First-principles data

With a Pourbaix diagram (r2SCAN+U, with tabulated energies of ions and oxides), we obtain for Ba2AlUO6 (space group Fm-3m) (pH: 7) a ΔG_pbx (pH 7, 1.23 V) of 0.29 eV atom⁻¹ and a proportion of atoms other than O and H forming aqueous or gaseous species at 1.23 V and pH 7 of 50 %.
Calculations on MgNiB (space group Pnma) (pH: 7) with a Pourbaix diagram (r2SCAN, with tabulated energies of ions and oxides) yield a ΔG_pbx (pH 7, 1.23 V) of 5.08 eV atom⁻¹, a proportion of atoms other than O and H forming aqueous or gaseous species at 1.23 V and pH 7 of 100 % and a V(O-containing solid products)/V(parent) at pH 7, E = 1.23 V of 0.0.